Simulation summary

- orthorhombic BaNiGa₂ intermetallic (Cmcm, #63), (001)-oriented surface, 10.6 Å slab: r²SCAN+rVV10 average DOS within approximately ±0.2 eV of the Fermi level 0.614 states/eV per atom
- monoclinic Ta₄RePt₂ intermetallic (P2₁/m, #11), (001)-oriented surface: DFT-r2SCAN work function Φ 4.7 eV
- rhombohedral CdIn₄As₄Se (R3m, #160), at a temperature of 600 K: r²SCAN+rVV10 lattice thermal conductivity (κl) along [100] 4.3 W/(m·K), κ_lat (b axis) 4.3 W/(m·K), lattice thermal conductivity along the c axis 3.5 W/(m·K)
- orthorhombic TiV₂Co intermetallic (Immm, #71): DFT-r2SCAN ε″ (interband, 3 eV) 24, ε″ (interband, 5 eV) 8.8
- hexagonal Ca₂LaAu₆ intermetallic (P6/mmm, #191): DFT-r2SCAN absolute value of eQV_zz/h at the lanthanum nucleus 14.3 MHz, highest nuclear quadrupole resonance frequency of lanthanum 3.07 MHz
- hexagonal SrPd₆Bi₄ intermetallic (P6̄m2, #187): DFT-r2SCAN ⟨q_Bader⟩(Sr) 1.39 e, ⟨q_Bader⟩(Pd) -0.36 e, ⟨q_Bader⟩(Bi) 0.20 e
- cubic HfAuGa intermetallic (F4̄3m, #216): DFT-r2SCAN bulk-to-shear modulus ratio 2.36, longitudinal sound velocity 4.18 km/s, transverse acoustic velocity 2.17 km/s, average sound velocity 2.43 km/s, T_Debye 266 K, κ_min 0.64 W/(m·K)
- AlₓGa₁₋ₓN (x = 0.1875)/AlₓGa₁₋ₓN (x = 0.3125), coherently strained to (0001)-oriented Al₀.₁₈₇₅Ga₀.₈₁₂₅N: HSE06 + spin-orbit coupling (remark: this method failed a lab check: barrier for holes) VBO (Al₀.₁₈₇₅Ga₀.₈₁₂₅N − Al₀.₃₁₂₅Ga₀.₆₈₇₅N) 0.120 eV
- orthorhombic lithium scandium sulfide (LiSc₃S₄) (Cmmm, #65): DFT-r2SCAN E_form -2.1 eV/atom
- amorphous As33Sb32Te35: r²SCAN+rVV10 (remark: a learned potential made the glass) material density 5.67 g/cm3
- trigonal Tl₂Sn(PO₄)₂ (P3̄, #147): DFT-r2SCAN number of 6s electrons per thallium atom in filled states 1.9, DOS-weighted average of E − E_VBM over occupied Tl 6s states -2.42 eV, number of 6p electrons per thallium atom in filled states 0.5, DOS-weighted average of E − E_VBM over occupied Tl 6p states -2.75 eV, number of 5s electrons per tin atom in filled states 0.6, DOS-weighted average of E − E_VBM over occupied Sn 5s states -8.36 eV
- tetragonal barium iridium hydride (Ba₂IrH₅) (I4mm, #107): DFT-PBEsol (remark: without LO-TO splitting) ω_max(Γ) 1918 cm^-1
- trigonal lithium strontium nickel fluoride (LiSrNiF₆) (P3̄1c, #163): r²SCAN+U mean atomic volume 13 Å^3/atom
- La2Zn5Al3 (P-4m2): DFT-r2SCAN ε1 at 633 nm -0.78, Im(ε) at 633 nm 25
- orthorhombic BiAsS₃ (Pna2₁, #33): DFT-r2SCAN r2SCAN electronic dielectric constant 8.24
- orthorhombic ordered W₀.₅Mo₀.₅C (Imm2, #44): DFT-r2SCAN volume-normalized absorption cross section of a small nanosphere in water (400–700 nm) 7.4 μm²/μm³, volume-normalized absorption cross section of a small nanosphere in water (700–1350 nm) 2.6 μm²/μm³
- (015) orthorhombic ordered Cd₀.₅Zn₀.₅Se surface (Pnma, #62), top layer CdSe, then Se: r²SCAN+rVV10 scalar surface stress ½ Tr f (positive if tensile) 0.5 N/m
- LaPd4Au (Cmmm): PET-OMat-S (machine-learned potential) E_form -0.6 eV/atom
- BaPO3F (P21/c): DFT-r2SCAN wavenumber of the highest-lying longitudinal polar phonon 1220 cm^-1
- monoclinic rubidium sodium yttrium chloride (Rb₂NaYCl₆) (P2₁/c, #14): DFT-HSE06 calculated minimum direct band gap 6.75 eV, calculated band-gap energy (incl. SOC) 6.73 eV
- trigonal strontium copper telluride (SrCu₂Te₂) (P3̄m1, #164): r²SCAN+rVV10 number of 3d electrons per copper atom in filled states 9.9, DOS-weighted average of E − E_VBM over occupied Cu 3d states -2.51 eV, number of 5s electrons per tellurium atom in filled states 1.8, DOS-weighted average of E − E_VBM over occupied Te 5s states -11.93 eV, number of 5p electrons per tellurium atom in filled states 5.1, DOS-weighted average of E − E_VBM over occupied Te 5p states -3.55 eV
- monoclinic SO₃ (sulphur trioxide) (P2₁/c, #14): r²SCAN+D3(BJ) mean atomic volume 13 Å^3/atom [expt.: volume = 13.78 Å³/atom (diffraction)]
- hexagonal MnCN₂ (manganese carbodiimide) (P6̄m2, #187): DFT-r2SCAN mean atomic volume 11 Å^3/atom
- cubic Mn₃Si (trimanganese silicide) (Pm3̄n, #223): DFT-HSE06 average DOS within approximately ±0.2 eV of the Fermi level 0.398 states/eV per atom, spin polarization ratio near the Fermi energy -27.76 %, maximum spin magnetic moment on a single atom 4.047 μB [expt.: Mn3Si (D0_3, Fm-3m): ordered moment = 1.72 μB (for Mn, 4.2 K, C site)]